[HSE06 with spin–orbit coupling] Hg2SnSe4 (I-4, No. 82), positive charge carriers (holes): highest power factor over relaxation time (300 K) = 7.4 ×10¹⁰ W/(m K² s), highest power factor over relaxation time (600 K) = 27 ×10¹⁰ W/(m K² s), highest power factor over relaxation time (900 K) = 51 ×10¹⁰ W/(m K² s)
[DFT (LDA)] Co2Se3 (R-3c), (0001) surface, 10.3 Å film: work function = 5.0 eV
[DFT (r2SCAN)] amorphous Si0.6Hf0.4O2 on InGaAs2 (remark: a learned potential made the glass; this method failed its lab check): insulator density = 4.301 g/cm³, insulator's optical permittivity = 2.578
[hybrid DFT (HSE06)] CuGeTeO6 (C2/c): sizes of the largest moments within atomic spheres (Cu) = 0.80 μB
[r2SCAN+rVV10] amorphous Si70Al15Sr15 oxide (remark: a learned potential made the glass; this method failed its lab check; its conductivities tend to be low): Allen-Feldman thermal conductivity at 300 K = 0.824 W/(m K), thermal diffusivity at 300 K = 0.463 mm²/s
[DFT (r2SCAN)] Ca3Ag2Zn (Cmmm, No. 65) (remark: metallic, and in good metals electrons carry most of the heat): electronic thermal conductivity by Wiedemann Franz at 300 K = 51 W/(m K), bulk over shear modulus = 2.48, longitudinal sound speed = 3.68 km/s, transverse sound speed = 1.88 km/s, mean sound speed = 2.11 km/s, Debye temperature = 215 K, minimum lattice thermal conductivity = 0.49 W/(m K)
[r2SCAN+rVV10] TlMgTeI (P3m1, No. 156): field gradient Vzz (Tl) = -4.29 ×10²¹ V/m², field gradient's asymmetry (Tl) = 0.00, field gradient Vzz (Mg) = 0.21 ×10²¹ V/m², field gradient's asymmetry (Mg) = 0.00, quadrupole coupling size (Mg) = 0.995 MHz, highest NQR line (Mg) = 0.299 MHz
[DFT (r2SCAN)] SrLaMgRuO6 (001) (Pc, No. 7) (remark: may be polar): surface energy = 1.4 J/m²
[DFT (r2SCAN)] V4FeGe3 (I4/mcm): states at the Fermi level = 0.38 per eV per atom
[r2SCAN+U] MnScAsO6 (P312, No. 149): bulk modulus = 197 GPa
[DFT (r2SCAN)] Zr3Ru2Pd (P4/mmm, No. 123): volume = 18 Å³ per atom
[r2SCAN+rVV10] K2ScCrSe4 (P2/m, No. 10): hole mass (along a) = 0.44 m_e, hole mass (along b) = 0.59 m_e, hole mass (normal to the ab plane) = 3.9 m_e
[an independent-particle absorption spectrum (r2SCAN, shifted to HSE06's gap)] Ga2Te5 (C2/m): calculated height of the onset of absorption above the band gap = 0.50 eV, birefringence at 589 nm = 3.527, refractive index at 589 nm = 5.57
[r2SCAN+U] CuCo3(PO4)4 (Pm, No. 6): energy above hull = 84 meV/atom, density = 3.76 g/cm³
[hybrid DFT (HSE06)] CsHgCrBr6 (P312, No. 149): calculated least direct gap = 3.07 eV, calculated band gap with spin-orbit coupling = 2.93 eV
[r2SCAN+D3(BJ)] Ga4Te3Se (P3m1), at 4.5 GPa: lowest optical phonon at the zone centre (negative if imaginary) = 29.69 cm⁻¹
[hybrid DFT (HSE06)] HgZn2Sb3 (P21/c, No. 14): calculated least direct gap = 0.78 eV
[r2SCAN+rVV10 with HSE06 band edges] In2TeSe4 (I4/m, No. 87), F_Se, in the growth regime where the defect forms most readily: formation energy with Fermi level at valence band top (charge +1) = 0.22 eV, formation energy with Fermi level at valence band top (charge -1) = 2.64 eV
[DFT (r2SCAN)] ZrTi2Ni2Pd2As4 (Pm, No. 6): elastic constant (C11) = 184 GPa, elastic constant (C12) = 104 GPa, elastic constant (C13) = 101 GPa, elastic constant (C22) = 213 GPa, elastic constant (C23) = 116 GPa, elastic constant (C33) = 245 GPa
[r2SCAN+D4+SOC] Au4Li (I4/mmm, No. 139): density of states within about 0.2 eV of the Fermi level = 0.269 states/eV per atom
[r2SCAN+U] MgIn2VF6 (Fm-3m): highest phonon frequency = 483 cm-1, highest longitudinal phonon frequency at gamma = 478 cm-1, mean phonon frequency = 206 cm-1, Debye temperature of the mean phonon frequency = 396 K, widest phonon gap = 18 cm-1, zero point energy = 38.4 meV/atom
[r2SCAN+D3(BJ)] 1T-platinum diselenide (P-3m1, No. 164), Y_Pt, 1 in every 9 substituted (remark: doubtful): substitution energy = -2.5 eV
[evGW0@r2SCAN] SiGe4 (R-3m, No. 166), at a pressure of 4.5 GPa: calculated smallest direct gap = 1.263 eV; vs observed: Si0.2Ge0.8 (hexagonal (lonsdaleite, 2H) random alloy, P63/mmc): band gap 0.57 eV (nanostructure, 4 K, photoluminescence)
[hybrid DFT (HSE06)] RbPuSn2Br8 (P-1): calculated least direct gap = 3.01 eV
[DFT (r2SCAN)] Zn2TiO4 (Imma): gap slope with pressure = -4.5 meV/GPa, calculated gap slope with log volume = 0.79 eV, calculated least direct gap slope with log volume = 1.38 eV, hydrostatic bulk modulus = 176 GPa; vs observed: Zn2TiO4 (alloy, Fd-3m): bulk modulus 162 GPa (synchrotron XRD in a diamond-anvil cell)
[DFT (r2SCAN)] K5AgO2Po (P4/mmm): elastic constant C13 = 14.91 GPa, elastic constant C33 = 48.66 GPa, elastic constant C44 = 7.48 GPa, Poisson's ratio (Hill average) = 0.298, longitudinal speed of sound in a polycrystal = 3.389 km/s, transverse speed of sound in a polycrystal = 1.819 km/s
[r2SCAN+rVV10] Mg2Sn(110)/BP(110) stack: work of separation = 1.31 J/m², shortest distance across = 2.41 Å, interface dipole = -1.06 eV
[DFT (r2SCAN)] KTi4Ta14Re16Bi4 (P4/mmm, No. 123): mean surface energy of the equilibrium shape = 0.70 J/m², share of the equilibrium shape on its main form of face = 81 %, flatness of the equilibrium shape = 8.11, elongation of the equilibrium shape = 1, sphericity of the equilibrium shape = 0.49
[DFT (LDA)] PdSn4 (101) (P4/nbm, No. 125), slab thickness = 8.5 Å: work function = 4.4 eV
[r2SCAN+U] Ca2GdMoO6 (P21/c): calculated least direct gap = 1.10 eV
[r2SCAN+rVV10] C10H22Cl4Se2Sn (C2/c, No. 15): energy above hull = 32 meV/atom, cohesive energy = 3.96 eV/atom, density = 2.13 g/cm³, formation energy with spin-orbit coupling = -0.301 eV/atom
[DFT (r2SCAN)] Ga2In2BN5 (Imm2): calculated band gap = 1.0 eV